Simulation summary

formula	space group	system	functional	average volume per atom [Å^3/atom]	experiment
HfSi	Cmcm	-	r2SCAN	16.9	HfSi (Pnma): volume = 16.97 Å³/atom (diffraction)
GaAlN2	Pmmn	-	PET-OMAD-S (machine-learned potential)	8.9	-
In3AlSb4	P-43m	-	r2SCAN+rVV10	33.2	-
Si2CGe	R3m	-	r2SCAN	15.2	-
Y2CoZn	P4/mmm	-	r2SCAN	21.2	-
TiAuAl	P63/mmc	(10-10)-plane biaxial strain: -1.5%	r2SCAN+SOC	15.8	-
LaOs2Al2B	P4/mmm	-	r2SCAN	16.9	-
Mg6CdZnS8	P4/mmm	-	PBEsol	17.6	-